1. Na2MnTe2 (space group Ibam): r²SCAN+rVV10 calculated energy band gap 2.16 eV
2. HfRu4Pt (space group F-43m): LAK calculated energy band gap 0.00 eV
3. Na2CdCl4 (space group C2/m): HSE calculated energy band gap 4.84 eV
4. BaPtZnGa2 (space group I-4m2): HSE calculated energy band gap 0.00 eV
5. gamma-YPS: DD-RSH-CAM with spin-orbit coupling calculated energy band gap 8.74 eV
6. Nb4Pt (space group C2/m): r²SCAN calculated energy band gap 0.00 eV
7. Ba3Sn2O5S2 (space group I4/mmm): HSE calculated energy band gap 1.62 eV
8. orthorhombic potassium metaniobate, +1.6% biaxial strain in the (010) plane, other dimensions held: GGA-PBEsol calculated energy band gap 2.02 eV
9. eta-Mn3N2 (space group I4/mmm): r²SCAN calculated energy band gap 0.00 eV
10. HgZn4S5 (space group I-4), +1.6% biaxial strain in the (001) plane: GGA-PBEsol calculated energy band gap 1.29 eV
11. Li4Dy3ScSe8 (space group R-3m): r²SCAN (remark: 4f levels left out) calculated energy band gap 1.76 eV
12. Rb4Sr2ZrNbO7N (space group Pc): DD-RSH-CAM with spin-orbit coupling calculated energy band gap 5.57 eV
13. WS2 (tungsten(IV) sulfide) (space group P-6m2): GW (G0W0@r²SCAN) calculated energy band gap 1.98 eV [experimental value: WS2 (P-6m2): optical gap 2.0 eV (film, 1 layer, photoluminescence)]
14. In3SbTe2 (space group Immm), at 1 GPa: HISS+SOC calculated energy band gap 0.00 eV
15. KRhSe2 (space group R3m): rev-vdW-DF2 calculated energy band gap 0.64 eV
16. In2AlN3 (space group Cmc21): HSE calculated energy band gap 2.06 eV
17. Sr3Ag4Si4 (space group Immm): r²SCAN calculated energy band gap 0.00 eV
18. Sr3Fe2O4Br2 (space group I4/mmm): r²SCAN+rVV10 calculated energy band gap 0.00 eV
19. TlAgMnBr6 (space group P312): HSE calculated energy band gap 0.18 eV
20. Pd2Li13 (space group P-1): GGA-PBEsol calculated energy band gap 0.00 eV
21. AuCoP (space group P4/nmm): SOGGA calculated energy band gap 0.00 eV
22. Sc3In2Al (space group P4/mmm): r²SCAN calculated energy band gap 0.00 eV
23. KH3Se2O6 (potassium trihydrogen selenite) (space group Pbcn), on the r2SCAN+rVV10 structure: HISS calculated energy band gap 6.85 eV [experimental value: optical gap 4.88 eV (single crystal, 293 K, optical absorption edge)]
24. Li4Ce3Se8 (space group R-3m): HSE calculated energy band gap 1.69 eV
25. BaCa2P2 (space group P-3m1), +1.5% uniaxial strain along [11-20]: SCAN calculated energy band gap 1.79 eV
26. antifluorite dimagnesium germanide: HSE calculated energy band gap 0.51 eV [experimental value: band gap 0.55 eV (polycrystal, thermal gap, extrapolated to 0 K)]
27. Mg2ZnN2 (space group I4/mmm): GW (G0W0@r²SCAN) calculated energy band gap 1.61 eV
28. InAl3AsSb3 (space group Cm): r²SCAN calculated energy band gap 0.75 eV
29. Rb2In2(Te4O10)(TeO3)2 (space group P-1), on the r2SCAN structure: HISS calculated energy band gap 4.86 eV
30. Y6Bi3Sb2Se (space group C2/m): r²SCAN+rVV10 calculated energy band gap 0.00 eV
31. Ni5Al (space group P4/mmm): r²SCAN calculated energy band gap 0.00 eV
32. ZrRuSi (space group Pnma): LDA calculated energy band gap 0.00 eV [experimental value: ZrRuSi (Fe2P type, P-62m): band gap 0 eV (a metal, no gap)]